Computed values

DFT (r2SCAN) gives Cs2S2O6 (P63mc) a volume of 20.4 Å³ per atom. Experimentally, it has a volume of 20.19 Å³/atom (diffraction).
DFT (r2SCAN) predicts that BaAu2Si (I-42d) has a colour CIELAB (L*) of 72, a colour CIELAB (a*) of 2, a colour CIELAB (b*) of 3 and a colour CIELAB (C*) of 3.
G0W0@r²SCAN gives Mg2PdAg (P4/mmm) a lifetime of electrons at 2 eV by G0W0 of 8.8 fs, an inelastic mean free path of electrons at 2 eV by G0W0 of 10.6 nm, an inelastic mean free path of electrons at 5 eV by G0W0 of 3.2 nm, a lifetime of holes at 2 eV by G0W0 of 10.9 fs and an inelastic mean free path of holes at 2 eV by G0W0 of 5.6 nm.
DFT (r2SCAN) gives CuPd6Rh (P4/mmm) a field gradient Vzz (Rh) of -1.47 ×10²¹ V/m², a field gradient's asymmetry (Rh) of 0.00, a field gradient Vzz (Cu) of 0.85 ×10²¹ V/m², a field gradient's asymmetry (Cu) of 0.00, a quadrupole coupling size (Cu) of 4.54 MHz and a highest NQR line (Cu) of 2.27 MHz.